## Ti₃Mg₂ (space group #166), -2.4% biaxial (0001) strain at constant perpendicular cell length
EAM (force field) results
lowest optical-branch frequency at the BZ center (negative for an imaginary mode): 180.0 cm-1

## Sr₂Ni₄GeP₃ (space group #99)
DFT (r2SCAN) results
real permittivity ε′ at 633 nm: -4.1
ε″(633 nm): 8.1

## Ba4PtI3 (space group P2/c)
r2SCAN+rVV10 results
average volume per atom: 43 Å^3/atom

## FeRh₁₂B₆ (space group #204)
DFT (r2SCAN) results
per-atom electron population of the occupied Fe(3d) states: 6.3
barycentre of the filled part of the Fe 3d band referenced to the Fermi energy: -4.16 eV
per-atom electron population of the occupied Rh(4d) states: 8.2
barycentre of the filled part of the Rh 4d band referenced to the Fermi energy: -3.10 eV
per-atom electron population of the occupied B(2p) states: 2.3
barycentre of the filled part of the B 2p band referenced to the Fermi energy: -5.53 eV

## TaCuNi (space group #194)
DFT-PBEsol results
remark: doubtful: the cell is unstable against strain in DFT
elastic constant C11: 251.7 GPa
elastic constant C12: 277.3 GPa
elastic constant C13: 131.9 GPa
elastic constant C33: 368.0 GPa
elastic constant C44: 54.99 GPa

## ordered Cs₀.₅Rb₀.₅AlS₂ (space group #5)
DFT (r2SCAN) results
conduction-band effective mass: 0.35 m0

## CuCdGaS₃ (space group #8), Cu_Cd center
r2SCAN with HSE06 band edges results
number of unpaired electrons in the 0 charge state: 1
number of unpaired electrons in the -1 charge state: 0.00

## BaZnPF (space group P4/nmm)
DFT (r2SCAN) results
average volume per atom: 20 Å^3/atom
experiment: volume 20.42 Å³/atom (293 K, diffraction)